Crystal & Space group & System & Theory & Remark & Result & experimental value \\
\hline
NaPdBr4 & P21/c & - & r2SCAN+rVV10 & - & monolayer thickness between outermost atomic centers 2.96 Å; center-to-center distance between adjacent layers in the bulk 5.84 Å; d$_{min}$ (interlayer, atom to atom) 3.57 Å & - \\
Cs$_2$CdPH & #11 & - & r2SCAN meta-GGA & - & harmonic mean of the directional hole effective masses 2.651 m_e; median optical transition energy E$_{med}$ 4.142 eV & - \\
rhombohedral lanthanum aluminate & - & -1.6% [0001] uniaxial strain & GGA-PBEsol & - & lowest optical phonon frequency at Γ (imaginary shown as negative) 66.36 cm-1; average κ$_L$ at 300 K 10.33 W/(m K); basal-plane (⊥ c) lattice thermal conductivity at T = 300 K 9.552 W/(m K); κ$_L$ along the c axis at 300 K 11.90 W/(m K); isotropic average of the lattice thermal conductivity tensor at 300 K in the absence of isotopic disorder 10.34 W/(m K) & unstrained LaAlO3 (R-3c): thermal conductivity = 9 W/(m K) (295 K), thermal conductivity = 11.5 W/(m K) (295 K, dc heated bar) \\
Y$_3$Zn$_3$Ge$_2$ (yttrium zinc germanide) & #63 & - & r2SCAN meta-GGA & - & nearest-neighbour spacing d(Zn–Zn) 2.33 Å; Zn–Ge nearest-neighbor distance 2.44 Å; Y–Zn nearest-neighbor distance 2.97 Å; Y–Ge nearest-neighbor distance 3.01 Å & - \\
Tl$_2$AgNpCl$_8$ (thallium silver neptunium chloride) & #10 & - & r2SCAN+rVV10 & - & magnetic moment 0.00 μB per atom & - \\
intermetallic Mn$_3$Pd$_5$Sn$_2$ & #166 & - & r2SCAN meta-GGA & - & saturation magnetization 0.63 T; spin polarisation at the Fermi level -7 % & - \\
cristobalite-type boron phosphate & #82 & - & the Bethe-Salpeter equation for an X-ray absorption spectrum (on r2SCAN's bands) & - & B K-edge XANES first-peak cross section (BSE) 21.6 Mb & - \\
cubic Na$_2$Se (110) with a cubic TaN (100) overlayer & - & - & r2SCAN+rVV10 with HSE06 band edges & this method failed a lab check: a barrier's change between two metals on one substrate & n-type SBH 0.221 eV; p-type SBH 2.73 eV & - \\